DFT results

According to r²SCAN, the (100) surface of Y4RhAl (space group No. 216) (Y termination above 2 Y) has a work function Φ of 2.87 eV.

At the r2SCAN+U level, FeAl2SnO6 (space group No. 1) shows an average Bader charge of Fe of 1.48 e, an average Bader charge of Al of 2.59 e, an average Bader charge of Sn of 2.53 e and an average Bader charge of O of -1.53 e.

At the r2SCAN + spin-orbit coupling level, AgCuO2 (space group C2/m) (remark: The undoped crystal's own electrons and holes change the coefficient by 10 μV/K or more up to 10²⁰ per cm³ at 300 K, up to 10²¹ at 600 K and up to 10²¹ at 900 K, and the second set's often at heavier doping and lower temperature too. Those values, of which some even have their sign reversed, hang on the overlap, and on giving electrons and holes the same relaxation time. r2SCAN can close a real gap. HSE06 gives these bands a gap of 0.83 eV) shows an intrinsic conductivity per relaxation time σ/τ at 300 K along the least conductive axis of 3.9 ×10¹⁸ per Ω m s, an intrinsic conductivity per relaxation time σ/τ at 600 K along the least conductive axis of 7.6 ×10¹⁸ per Ω m s and an intrinsic conductivity per relaxation time σ/τ at 900 K along the least conductive axis of 11 ×10¹⁸ per Ω m s.

According to r²SCAN, the (130) surface of LiInW2O8 (space group No. 15) (O (out of LiO) termination above half a layer of O, half a layer of In2W2O2, O, half a layer of O, O, O, Li (out of LiO) and WO) has an occupied surface-state level above the bulk VBM of 0.23 eV and a half the trace of the surface stress tensor (tensile positive) of 0.5 N/m.

According to HSE06, SiS (space group No. 51) has a calculated energy gap of 0.95 eV.

At the r²SCAN level, AgMgF3 (space group No. 167) (remark: has imaginary modes) shows an electronic dielectric constant of 2.58, a phonon contribution to the static permittivity of 6.65, a refractive index n of 1.61, an optical anisotropy Δn of 0.001, an electronic zero-frequency reflectivity R(0) of 0.054 and an electronic polarizability αe of 4.90 Å³ per formula unit.

According to r2SCAN+rVV10 with HSE06 band edges, a RuSi (110)/ScAlN2 (110) [wurtzite (10-10)] junction, coincidence cell 2 has a hole barrier from RuSi into ScAlN2 of 2.21 eV and an electron barrier from ScAlN2 into RuSi of -1.31 eV.

According to r²SCAN, TaWMo (space group No. 42) has a Vzz(Mo) of -1.62 ×10²¹ V/m², a molybdenum electric field gradient (EFG) asymmetry parameter of 0.88, a Mo NQCC (absolute value) of 0.859 MHz and a highest Mo NQR frequency of 0.232 MHz.

According to r2SCAN+rVV10, GeSiTe3 (space group No. 162) (at 300 K) has an ω at 50% κph accumulation (100 nm grains) of 39 cm^-1 and an ω at 90% κph accumulation (100 nm grains) of 79 cm^-1.

According to r2SCAN+SOC, V2RhC (space group R3m) has a density of states N(E) averaged over approximately EF ± 0.2 eV of 0.673 states/eV per atom and an average vF of 2.841 10⁵ m/s.

At the r²SCAN level, CsRb5BaSi8O20 (space group No. 6) shows a formation energy per atom of -2.81 eV per atom.

At the WC level, VFeCoGa (space group No. 216) (+1.6% uniaxial strain along [001], other dimensions held) shows a calculated energy gap of 0.00 eV.

According to r²SCAN, YAu4Zn3 (space group No. 166) has a calculated SOC-corrected band gap of 0.00 eV.

According to r²SCAN, YSc2Pd3 (space group P4/mmm) has a formation energy per atom of -0.89 eV per atom.

According to r2SCAN + spin-orbit coupling, CsNaLiH3 (space group No. 63) has a spin splitting ΔEVB of 0.00 meV, a k-linear spin-splitting coefficient of the valence band of 0.00 eV Å, a spin-orbit-induced spin splitting in the conduction band of 0.00 meV and a coefficient α of the linear-in-k spin splitting in the conduction band of 0.00 eV Å.

At the r2SCAN+rVV10 level, PbThO4 (space group No. 14) shows a shear modulus of 60 GPa and a tensile modulus of 159 GPa.

At the PBEsol+D3(BJ) level, GaAl3As2Sb2 (space group P3m1) shows a formation energy per atom of -0.15 eV per atom.

At the r²SCAN level, KPdAlF6 (space group No. 149) shows a conduction-band effective mass of 46.00 m_0.

According to r²SCAN, PbPtF6 (space group No. 166) has a C11 of 82.5 GPa, a C12 of 58.0 GPa, a C13 of 49.7 GPa, a C33 of 150 GPa, a C44 of 26.0 GPa and a C14 of -0.3 GPa.

At the r2SCAN+rVV10 level, a film of Sn (101) on Rh2P (111) shows a separation work of 2.32 J/m2, a minimum atom–atom distance between film and substrate of 2.67 angstrom and a ΔΦ (Sn relative to Rh2P) of -0.615 eV.

At the r2SCAN+rVV10 level, ordered BaTe0.8S0.2 (space group No. 71) shows a Ba 5p electron count per atom (filled states) of 6.0, a barycentre of the filled part of the Ba 5p band referenced to the valence band edge Ev of -12.50 eV, a Te 5s electron count per atom (filled states) of 1.9, a barycentre of the filled part of the Te 5s band referenced to the valence band edge Ev of -9.30 eV, a Te 5p electron count per atom (filled states) of 5.4 and a barycentre of the filled part of the Te 5p band referenced to the valence band edge Ev of -0.99 eV.

At the r²SCAN level, Ni8In2As (space group P4/mmm) shows a color coordinate L* of 82, a CIELAB a* of 1, a b* value of 9 and a CIELAB chroma C* of 9.

At the r2SCAN+rVV10 level, SrAlAs (space group No. 62) shows an incompressibility of 52 GPa.

According to r2SCAN+rVV10, ordered Hg0.5Zn0.5Te (space group No. 31) (at 300 K) has a median heat-carrier MFP of 10 nm, a v_median of heat-carrying phonons of 1.4 km/s and a thermal-conductivity-weighted median phonon lifetime of 6.6 ps.

According to r²SCAN, HfNb2O5 (space group No. 2) has a crystallographic density Dx of 6.71 g/cm^3, a decomposition energy (negative if stable) of 90 meV atom⁻¹ and a cohesive energy of the solid of 7.13 eV per atom.

According to r²SCAN, SrNiPdZn (space group No. 160) has a Vzz(Zn) of 7.95 ×10²¹ V/m², a zinc electric field gradient (EFG) asymmetry parameter of 0.00, a Zn NQCC (absolute value) of 23.4 MHz and a highest Zn NQR frequency of 7.03 MHz.

According to HSE06, CuNb3O8 (space group No. 15) has a volume per atom of 11.8 Å3/atom. When CuNb3O8 (P21/c) is measured, the volume is 11.67 Å³/atom (diffraction).

According to r²SCAN, Sc3Ru3Ge2As (space group No. 189) has a ⟨V_Bader⟩(Sc) of 10.4 Å3, a ⟨V_Bader⟩(Ru) of 19.4 Å3, a ⟨V_Bader⟩(Ge) of 20.6 Å3 and a ⟨V_Bader⟩(As) of 15.2 Å3.

According to r2SCAN, of the electrons alone, at long wavelengths, BeAl2GeN4 (space group No. 82) has an optical anisotropy Δn of 0.002 and a refractive index n of 2.135.

At the r²SCAN level, beta-LiAl (space group Fd-3m) shows a formation energy per atom of -0.19 eV per atom. Experimentally, it has a formation enthalpy of -48.1 kJ/mol (298 K).

According to LAK, CoCuAl6 (space group No. 187) (remark: doubtful) has a density of states N(E) averaged over approximately EF ± 0.2 eV of 0.346 states/eV per atom.

According to r2SCAN+U, Zn2Ni3O8 (space group No. 12) has a ⟨V_Bader⟩(Zn) of 9.6 Å3, a ⟨V_Bader⟩(Ni) of 6.6 Å3 and a ⟨V_Bader⟩(O) of 10.9 Å3.